Calculated properties

Q: What does r²SCAN+rVV10 give for CuGaGe₂P₄ (P4̄2m, tetragonal)?
A: The V/N is 19.2 Å³ per atom.

Q: What does r2SCAN meta-GGA give for LiMn₂Pd₃ (I4₁/amd, tetragonal)?
A: The V/N is 14.6 Å³ per atom.

Task: estimate the r2SCAN meta-GGA result for BaPt₅ (P6/mmm, hexagonal).
Answer: V/N 19.4 Å³ per atom

Task: estimate the r2SCAN meta-GGA result for YZnGa₅ (P4/mmm, tetragonal).
Answer: V/N 18.9 Å³ per atom

Task: estimate the r²SCAN+U result for SrYFe₂O₆ (Pmn2₁, orthorhombic).
Answer: V/N 11.4 Å³ per atom

Q: What does vdW-DF3-opt1 give for AlB₃N₄ (P4̄m2, tetragonal) (uniaxial strain ε = -1.5% along [110])?
A: The V/N is 6.9 Å³ per atom.

Task: estimate the r²SCAN+rVV10 result for KLaS2 (P63/mmc).
Answer: V/N 28.8 Å³ per atom
When KLaS2 (R-3m) is measured, the volume is 28.79 Å³/atom (300 K, diffraction).

Task: estimate the r2SCAN meta-GGA result for TaNb₃S₆ (P6₃22, hexagonal).
Answer: V/N 18.3 Å³ per atom